Calculated properties

TiTeH₂ (space group R-3m), on the lattice of HfTeH2 | PBEsol+DMFT | electronic specific heat coefficient: 2.308 mJ/(mol K²)
RuNiCo (space group P3m1) | PBEsol+DMFT | electronic specific heat coefficient: 23.151 mJ/(mol K²)
ZrVP (space group P-62m) | PBEsol+DMFT | electronic specific heat coefficient: 15.438 mJ/(mol K²)
NbAu5 (space group P2/m) | PBEsol+DMFT | electronic specific heat coefficient: 20.082 mJ/(mol K²)
MnRuAl (space group P4/nmm) | PBEsol+DMFT | electronic specific heat coefficient: 9.447 mJ/(mol K²)
Al₃Cr₈B (space group P422) | PBEsol+DMFT | electronic specific heat coefficient: 30.77 mJ/(mol K²)
Cu₂Ag₂Co₃ (space group R3m) | PBEsol+DMFT | electronic specific heat coefficient: 101.43 mJ/(mol K²)
Ti3RuCoCu (space group P4mm) | PBEsol+DMFT | electronic specific heat coefficient: 13.680 mJ/(mol K²)
Ga₃ZnFe₄ (space group R-3m), -1.6% uniaxial strain along [1-100] | PBEsol+DMFT | electronic specific heat coefficient: 76.080 mJ/(mol K²)
Al₃MnZr₃Si₂ (space group P-62m), (10-10) surface plane, 5.7 Å film | PBEsol+DMFT | electronic specific heat coefficient: 27.081 mJ/(mol K²)
SnNiLaGe₂ (space group I4mm) | PBEsol+DMFT | electronic specific heat coefficient: 2.920 mJ/(mol K²)
RuO2 (space group P42/mnm), -2.25% biaxial strain in the (001) plane | PBEsol+DMFT | electronic specific heat coefficient: 10.983 mJ/(mol K²); vs measured: RuO2 (P42/mnm): Sommerfeld coefficient 5.13 mJ/(mol K²) (from 1.1 to 10 K, from the heat capacity, on a single crystal)
Ni₃Ti₃GeSi₂ (space group P-62m) | PBEsol+DMFT | electronic specific heat coefficient: 15.534 mJ/(mol K²)
VO (space group P4/nmm), +1.5% shear strain between [100] and [001] | PBEsol+DMFT | electronic specific heat coefficient: 5.628 mJ/(mol K²)
CuMoTi (space group P4/nmm) | PBEsol+DMFT | electronic specific heat coefficient: 4.173 mJ/(mol K²)
CV₂ (space group P-3m1), +1% biaxial strain in the (11-20) plane | PBEsol+DMFT | electronic specific heat coefficient: 3.147 mJ/(mol K²); vs measured: unstrained VC0.5 (alloy, orthorhombic, Pbcn): Sommerfeld coefficient 2.27 mJ/(mol K²)
Sn₃NiCu₂ (space group Cmmm) | PBEsol+DMFT | electronic specific heat coefficient: 5.940 mJ/(mol K²)
AlAu₂Pd₂ (space group I4/mmm) | PBEsol+DMFT | electronic specific heat coefficient: 3.610 mJ/(mol K²)
Rh₃Cr (space group Pmmn) | PBEsol+DMFT | electronic specific heat coefficient: 14.268 mJ/(mol K²)
ordered Mo₀.₅W₀.₅GeSi (space group Cmmm) | PBEsol+DMFT | electronic specific heat coefficient: 0.636 mJ/(mol K²)
Ga₂AlPd₄Sc (space group P4/mmm) | PBEsol+DMFT | electronic specific heat coefficient: 7.464 mJ/(mol K²)
VTiN (space group P3m1) | PBEsol+DMFT | electronic specific heat coefficient: 2.793 mJ/(mol K²)
NiSe₂ (space group C2/m), +3.6% biaxial strain in the (001) plane | PBEsol+DMFT | electronic specific heat coefficient: 5.076 mJ/(mol K²); vs measured: unstrained NiSe2 (Pa-3): Sommerfeld coefficient 8.49 mJ/(mol K²) (by heat capacity)
Ni4Cu3 (space group I4/mmm) | PBEsol+DMFT | electronic specific heat coefficient: 45.353 mJ/(mol K²)